DFT results

- wurtzite ZnTe [P63mc]: AM05 mean electron effective mass 0.08 m_e; vs observed: ZnTe (F-43m): electron mass = 0.13 m_e
- alpha-beryllium oxide, interstitial Li atom, in the growth that favours it most: r2SCAN with HSE06 band edges (remark: further charges may be stable) formation energy with Fermi level at valence band top (charge +1) -2.63 eV
- Ba4BiTe2I [I4/mmm]: DFT (PBEsol) lowest optical phonon at the zone centre (negative if imaginary) 36.95 cm⁻¹
- CsHgCl3 [P32]: r2SCAN+rVV10 elastic constant (C11) 28.2 GPa, elastic constant (C12) 11.4 GPa, elastic constant (C13) 13.3 GPa, elastic constant (C33) 27.6 GPa, elastic constant (C44) 10.0 GPa, elastic constant (C14) 0.3 GPa
- CrVSe3 [P21/m]: DFT (r2SCAN) bulk modulus 59 GPa
- Bi(NO3)(SeO3) [C2/c]: r2SCAN+rVV10 hole density of states mass 4.3 m_e, effective density of valence states at 300 K 2.2e+20 per cm³, distance to the next valence band 0.00 eV
- C24H32N6O2S4 [P-1]: r2SCAN+rVV10 electron density of states mass 4.7 m_e, effective density of conduction states at 300 K 2.5e+20 per cm³, distance to the next conduction band 1.16 eV, hole mass 3.8 m_e, hole density of states mass 5.3 m_e, effective density of valence states at 300 K 3.1e+20 per cm³
- La4MgAg5 [P4/mmm]: DFT (r2SCAN) mean Bader basin volume (La) 24.7 Å³, mean Bader basin volume (Mg) 8.2 Å³, mean Bader basin volume (Ag) 30.4 Å³
- CaInGa [C2/m]: DFT (r2SCAN) permittivity at 633 nm (ε1) 7.6, permittivity at 633 nm (ε2) 29
- C14H4S12 [P-1]: HSE06+D3 longest distance from C to its first shell of neighbours 1.348 Å
- Hg8SSe7 [P3m1]: DFT (PBEsol) lowest optical phonon at the zone centre (negative if imaginary) 13.01 cm⁻¹, mean lattice thermal conductivity at 300 K 0.823 W/(m K), lattice thermal conductivity across the c axis at 300 K 0.720 W/(m K), lattice thermal conductivity along the c axis at 300 K 1.027 W/(m K), mean lattice thermal conductivity at 300 K with a single isotope of each element 0.825 W/(m K)
- russellite bismuth tungstate: DFT (r2SCAN) formation energy -1.84 eV/atom; vs observed: formation enthalpy = -1441 kJ/mol (oxide-melt solution calorimetry)
- V3Ga [P4/mmm]: DFT (r2SCAN) electrons per atom (filled shells, V 3d) 3.9, band centre from the Fermi level (filled shells, V 3d) -1.59 eV, electrons per atom (filled shells, Ga 4s) 1.2, band centre from the Fermi level (filled shells, Ga 4s) -7.24 eV, electrons per atom (filled shells, Ga 4p) 2.7, band centre from the Fermi level (filled shells, Ga 4p) -2.94 eV
- PS3F [Pc]: PET-MAD-S 1.6+D3(BJ) (machine-learned potential) volume 22.9 Å³/atom
- Tl4O3 [P21/m], p-type conduction: HSE06 + spin-orbit coupling Seebeck coefficient at 600 K (doping 1e+18 per cm³) 638 μV/K, Seebeck coefficient at 600 K (doping 1e+19 per cm³) 441 μV/K, Seebeck coefficient at 600 K (doping 1e+20 per cm³) 255 μV/K, Seebeck coefficient at 600 K (doping 1e+21 per cm³) 108 μV/K
- Zn2PN3 [Cmc21]: r2SCAN+rVV10 calculated band gap 3.13 eV; vs observed: optical gap = 3.7 eV (at an unstated temperature, by diffuse reflectance spectroscopy, on a powder)
- Nb2NiRuSn2 [I-42d], p-type conduction: HSE06 + spin-orbit coupling highest power factor over relaxation time (with a coefficient of at least 100 microvolt per K, 300 K) 18 ×10¹⁰ W/(m K² s)
- Ag2Ge5O8 [P21/c]: DFT (r2SCAN) volume 12.3 Å³/atom
- tetragonal BaTiO3(100)/hexagonal CdS(10-10) stack: r2SCAN+rVV10 work of separation 0.75 J/m², shortest distance across 2.22 Å, interface dipole -0.83 eV
- Cs2Rb2OI2 [I4/mmm]: r2SCAN+rVV10 electron density of states mass 0.36 m_e, effective density of conduction states at 300 K 5.4e+18 per cm³, distance to the next conduction band 0.43 eV, hole mass 1.7 m_e, hole density of states mass 6.2 m_e, effective density of valence states at 300 K 3.8e+20 per cm³
- Sc2Se2Te [Immm]: DFT (PBEsol) formation energy -1.53 eV/atom
- CuTiF6 (copper(II) hexafluorotitanate) [P-1]: r2SCAN+U volume 12.7 Å³/atom
- BaLa2TeO7 [P21/c]: DFT (r2SCAN) elastic constant (C44) 45.6 GPa, elastic constant (C55) 58.7 GPa, elastic constant (C66) 66.0 GPa, elastic constant (C15) -10.6 GPa, elastic constant (C25) -5.8 GPa, elastic constant (C35) -11.9 GPa
- LaRh5P3 [Cmcm]: DFT (r2SCAN) calculated band gap 0.00 eV
- cubic scandium oxide [Ia-3], Si at the Sc position paired with N at the O position: DFT (r2SCAN) lowest energy found relative to the nearest pair (charge 0, 3.68 Å apart) 0.61 eV, lowest energy found relative to the nearest pair (charge 0, 3.9 Å apart) 0.52 eV, lowest energy found relative to the nearest pair (charge 0, 4.16 Å apart) 0.58 eV, lowest energy found relative to the nearest pair (charge 0, 4.17 Å apart) 0.59 eV, lowest energy found relative to the nearest pair (charge 0, 4.18 Å apart) 0.62 eV, lowest energy found relative to the nearest pair (charge 0, 4.2 Å apart) 0.56 eV
- NaCd2InTe4 [I-42m]: full matrix elements in PBEsol, on HSE06's bands electron mobility from full matrix elements 640 cm²/(V s)
- In2WO6 [P42/mnm], at 300 K: DFT (r2SCAN) lattice thermal conductivity 12 W/(m K), isotopically pure lattice thermal conductivity 12 W/(m K), lattice thermal conductivity in 100 nm grains 7.3 W/(m K), lattice thermal diffusivity 4.5 mm²/s, isochoric heat capacity 2.59 MJ/(m³ K), heat capacity weighted anharmonic linewidth percent of frequency 2.3
- CaIr3Si7 [R-3c]: DFT (r2SCAN) states at the Fermi level 0.24 per eV per atom
- La10Ag8ZnCu [I4/mmm]: DFT (PBEsol) density of states within about 0.4 eV of the Fermi level 1.065 states/eV per atom
- LiAgPa2S6 [R3]: DFT (r2SCAN) electron mass (in the ab plane) 5.5 m_e, electron mass (along c) 5.5 m_e
- GaAl2As3 [Cc]: DFT (r2SCAN) powder d 36.8 pm/V, largest d with pump and harmonic polarised alike 51.8 pm/V, Miller ratio 0.068 pm/V
- beta-BaV2(P2O7)2: r2SCAN+U shifted to the HSE06 gap refractive index at 589 nm (at 31° from b) 1.65, refractive index at 589 nm (at 28° from c) 1.67, refractive index at 589 nm (at 24° from a) 1.70